Task: give the experimental result for Na2O (antifluorite, Fm-3m, 12 atoms per cell).
Answer: unit cell volume 172 Å³

Task: give the experimental result for YRu4B4 (LuRu4B4 type, I41/acd, 72 atoms per cell).
Answer: unit cell volume 833.1 Å³

Task: give the experimental result for ZrCoSb (F-43m, 12 atoms per cell, 300 K, powder XRD).
Answer: unit cell volume 224.1 Å³

Task: give the experimental result for AlVFe2 (Fm-3m, Z = 4, powder X-ray diffraction).
Answer: unit cell volume 191.4 Å³

Task: give the experimental result for ThFe5 (D2d, P6/mmm, 6 atoms per cell).
Answer: unit cell volume 91.68 Å³

Q: What unit cell volume has been measured for Ba3Al2Si2 (Immm, 14 atoms per cell, diffraction)?
A: 418 Å³.

Task: give the experimental result for GdAl2 (MgCu2 type (C15), Fd-3m, 24 atoms per cell, X-ray diffraction).
Answer: unit cell volume 493.6 Å³

Task: give the experimental result for TiPbO3 (I4/m, Z = 8, 293 K, diffraction).
Answer: unit cell volume 586 Å³

Q: What unit cell volume has been measured for CeOs4Sb12 (Im-3, Z = 2, X-ray diffraction)?
A: 804.6 Å³.

Task: give the experimental result for Cd (distorted hcp, P63/mmc, 2 atoms per cell, 299 K).
Answer: unit cell volume 43.17 Å³

Q: What unit cell volume has been measured for ThAu2 (P6/mmm, Z = 1, diffraction)?
A: 66.19 Å³.

Q: What unit cell volume has been measured for ScH2 (fluorite type, Fm-3m, 12 atoms per cell)?
A: 109.4 Å³.

Q: What unit cell volume has been measured for Tc (hexagonal, P63/mmc, 2 atoms per cell, X-ray diffraction)?
A: 28.59 Å³.

Task: give the experimental result for C9H11IO3 (P-1, 48 atoms per cell, 295 K, diffraction).
Answer: unit cell volume 503.7 Å³

Q: What unit cell volume has been measured for Na3P6N11 (P213, 80 atoms per cell, diffraction)?
A: 1034 Å³.

Task: give the experimental result for UN2 (Fm-3m, Z = 4, diffraction).
Answer: unit cell volume 149.7 Å³

Q: What unit cell volume has been measured for Lu3Fe5O12 (garnet, Ia-3d, Z = 8, X-ray diffraction)?
A: 1836 Å³.

Task: give the experimental result for C2H5O3N (P21, Z = 6, 293 K, diffraction).
Answer: unit cell volume 550.3 Å³

Task: give the experimental result for Ba2LiReO6 (Fm-3m, 40 atoms per cell, single crystal, single-crystal diffraction).
Answer: unit cell volume 535.7 Å³

Task: give the experimental result for Ce3Si2S8Cl (C2/c, Z = 4, diffraction).
Answer: unit cell volume 1307 Å³

Q: What unit cell volume has been measured for C5H2N4Cl2 (P212121, 52 atoms per cell, 120 K, diffraction)?
A: 702.5 Å³.

Q: What unit cell volume has been measured for InH14C4N2F5 (Ibam, 104 atoms per cell, 150 K, diffraction)?
A: 892.3 Å³.

Q: What unit cell volume has been measured for Sr2FeO3F (P4/nmm, 14 atoms per cell, diffraction)?
A: 195.3 Å³.

Task: give the experimental result for ErCu3Se2ClO8 (Pmmn, 30 atoms per cell, 293 K, diffraction).
Answer: unit cell volume 413.9 Å³